Computed values

Within Boltzmann equation in r2SCAN, HgSnAs2 (space group I-42d) is found to have a coherence fraction κ_C/(κ_P + κ_C) at 300 K from r2SCAN BTE calculations of 7.29 % and a mean fractional phonon linewidth at T = 300 K from r²SCAN Boltzmann transport calculations of 2.36 %. Within Boltzmann equation in r2SCAN, MgCdS2 (space group P-4m2, tetragonal) is found to have a coherence fraction κ_C/(κ_P + κ_C) at 300 K from r2SCAN BTE calculations of 0.83 %, a ratio of largest to smallest principal lattice thermal conductivity at 300 K from the phonon Boltzmann equation at the r²SCAN level of 1.35, a smallest principal value of the lattice thermal conductivity tensor at 300 K from the Boltzmann transport equation with r²SCAN of 9.76 W/(m K), a mean fractional phonon linewidth at T = 300 K from r²SCAN Boltzmann transport calculations of 1.35 %, an orientation-averaged phonon thermal conductivity at 300 K from r²SCAN Boltzmann transport calculations of 12.01 W/(m K) and an average lattice thermal conductivity at 300 K for a grain size of 20 nm (r2SCAN) of 3.3 W/(m K). Within Boltzmann equation in r2SCAN+rVV10, CsNaTiO3 (space group Cmcm, orthorhombic) is found to have a coherence fraction κ_C/(κ_P + κ_C) at 300 K from r2SCAN BTE calculations of 5.00 %, a κ_lat anisotropy (most conductive over least conductive direction) at T = 300 K in r2SCAN with a dispersion correction of 3.24, a vdW-corrected r2SCAN phonon thermal conductivity κ_ph in the direction of poorest heat conduction at 300 K of 2.57 W/(m K), an average frequency-normalised phonon broadening at 300 K from r2SCAN including dispersion interactions of 2.3 % and an orientation-averaged phonon thermal conductivity at 300 K from r²SCAN Boltzmann transport calculations of 5.30 W/(m K). Within Boltzmann equation in r2SCAN, scheelite-type barium molybdate(VI) is found to have a coherence fraction κ_C/(κ_P + κ_C) at 300 K from r2SCAN BTE calculations of 8.92 %, a ratio of largest to smallest principal lattice thermal conductivity at 300 K from the phonon Boltzmann equation at the r²SCAN level of 1.24, a smallest principal value of the lattice thermal conductivity tensor at 300 K calculated with the r²SCAN functional of 2.23 W/(m K), a mean fractional phonon linewidth at T = 300 K from r²SCAN Boltzmann transport calculations of 2.37 % and an orientation-averaged phonon thermal conductivity at 300 K from r²SCAN Boltzmann transport calculations of 2.58 W/(m K). barium indium tantalate (Ba2InTaO6) (space group Fm-3m, cubic) was studied in Boltzmann equation in r2SCAN, where its coherence fraction κ_C/(κ_P + κ_C) at 300 K from r2SCAN BTE calculations equals 5.75 %, its ratio of largest to smallest principal lattice thermal conductivity at 300 K from the phonon Boltzmann equation at the r²SCAN level equals 1.00, its smallest principal value of the lattice thermal conductivity tensor at 300 K from the Boltzmann transport equation with r²SCAN equals 6.65 W/(m K), its mean fractional phonon linewidth at T = 300 K from r²SCAN Boltzmann transport calculations equals 2.08 % and its orientation-averaged phonon thermal conductivity at 300 K from r²SCAN Boltzmann transport calculations equals 6.65 W/(m K). Within Boltzmann equation in r2SCAN, GeSi3O8 (space group P3221, trigonal) is found to have a coherence fraction κ_C/(κ_P + κ_C) at 300 K from r2SCAN BTE calculations of 13.33 %, a ratio of largest to smallest principal lattice thermal conductivity at 300 K from the phonon Boltzmann equation at the r²SCAN level of 2.29, a smallest principal value of the lattice thermal conductivity tensor at 300 K calculated with the r²SCAN functional of 3.20 W/(m K), a mean fractional phonon linewidth at T = 300 K from r²SCAN Boltzmann transport calculations of 1.67 % and an orientation-averaged phonon thermal conductivity at 300 K from r²SCAN Boltzmann transport calculations of 4.64 W/(m K). AgCuInGaTe4 (space group I-4, tetragonal) was studied in Boltzmann equation in r2SCAN, where its coherence fraction κ_C/(κ_P + κ_C) at 300 K from r2SCAN BTE calculations equals 2.00 %, its ratio of largest to smallest principal lattice thermal conductivity at 300 K from the phonon Boltzmann equation at the r²SCAN level equals 1.07, its smallest principal value of the lattice thermal conductivity tensor at 300 K from the Boltzmann transport equation with r²SCAN equals 3.47 W/(m K), its mean relative phonon linewidth at 300 K (r2SCAN) equals 2.1 % and its isotropic average of the lattice thermal conductivity at 300 K at the r2SCAN level equals 3.64 W/(m K). Within Boltzmann equation in r2SCAN, nordenskiöldine (CaSn(BO3)2) is found to have a coherence fraction κ_C/(κ_P + κ_C) at 300 K from r2SCAN BTE calculations of 2.30 %, a ratio of largest to smallest principal lattice thermal conductivity at 300 K from the phonon Boltzmann equation at the r²SCAN level of 1.88, a smallest principal value of the lattice thermal conductivity tensor at 300 K calculated with the r²SCAN functional of 6.84 W/(m K), a mean fractional phonon linewidth at T = 300 K from r²SCAN Boltzmann transport calculations of 1.25 % and an orientation-averaged phonon thermal conductivity at 300 K from r²SCAN Boltzmann transport calculations of 10.85 W/(m K). Sc3AuN (space group Imma, orthorhombic) was studied in Boltzmann equation in r2SCAN, where its coherence fraction κ_C/(κ_P + κ_C) at 300 K from r2SCAN BTE calculations equals 6.00 % and its mean fractional phonon linewidth at T = 300 K from r²SCAN Boltzmann transport calculations equals 1.60 %. Within Boltzmann equation in r2SCAN+rVV10, Na2GeS3 (space group P21/c, monoclinic) is found to have a coherence fraction κ_C/(κ_P + κ_C) at 300 K from r2SCAN BTE calculations of 21.25 %, a ratio of largest to smallest principal lattice thermal conductivity at 300 K from the phonon Boltzmann equation at the r²SCAN level of 1.74, a smallest principal value of the lattice thermal conductivity tensor at 300 K from the Boltzmann transport equation with r²SCAN of 0.84 W/(m K), a mean fractional phonon linewidth at T = 300 K from r²SCAN Boltzmann transport calculations of 5.32 % and an orientation-averaged phonon thermal conductivity at 300 K from r²SCAN Boltzmann transport calculations of 1.15 W/(m K). Within Boltzmann equation in r2SCAN+rVV10, Ge4Se3S (space group P-1, triclinic) is found to have a coherence fraction κ_C/(κ_P + κ_C) at 300 K from r2SCAN BTE calculations of 3.00 %, a ratio of largest to smallest principal lattice thermal conductivity at 300 K from the phonon Boltzmann equation at the r²SCAN level of 4.68, a smallest principal value of the lattice thermal conductivity tensor at 300 K from the Boltzmann transport equation with r²SCAN of 1.51 W/(m K), a mean fractional phonon linewidth at T = 300 K from r²SCAN Boltzmann transport calculations of 1.00 % and an orientation-averaged phonon thermal conductivity at 300 K from r²SCAN Boltzmann transport calculations of 3.99 W/(m K). Within Boltzmann equation in r2SCAN+rVV10, 4H-tin(IV) sulfide (space group P63mc, hexagonal) is found to have a coherence fraction κ_C/(κ_P + κ_C) at 300 K from r2SCAN BTE calculations of 0.87 %, a ratio of largest to smallest principal lattice thermal conductivity at 300 K from the phonon Boltzmann equation at the r²SCAN level of 8.61, a smallest principal value of the lattice thermal conductivity tensor at 300 K from the Boltzmann transport equation with r²SCAN of 1.85 W/(m K), a mean fractional phonon linewidth at T = 300 K from r²SCAN Boltzmann transport calculations of 1.85 %, an orientation-averaged phonon thermal conductivity at 300 K from r²SCAN Boltzmann transport calculations of 11.22 W/(m K) and an average lattice thermal conductivity at 300 K for a grain size of 20 nm (r2SCAN+rVV10) of 3.49 W/(m K). When SnS2 (P-3m1) is measured, the thermal conductivity is 3.45 W/(m K) (nanostructure, 16 nm, in the basal plane, 295 K, microfabricated thermoelectric measurement platform). ZnHfN2 (space group P3m1) was studied in Boltzmann equation in r2SCAN, where its coherence fraction κ_C/(κ_P + κ_C) at 300 K from r2SCAN BTE calculations equals 2.37 %, its ratio of largest to smallest principal lattice thermal conductivity at 300 K from the phonon Boltzmann equation at the r²SCAN level equals 1.30, its smallest principal value of the lattice thermal conductivity tensor at 300 K from the Boltzmann transport equation with r²SCAN equals 7.36 W/(m K), its mean fractional phonon linewidth at T = 300 K from r²SCAN Boltzmann transport calculations equals 3.31 % and its orientation-averaged phonon thermal conductivity at 300 K from r²SCAN Boltzmann transport calculations equals 8.81 W/(m K).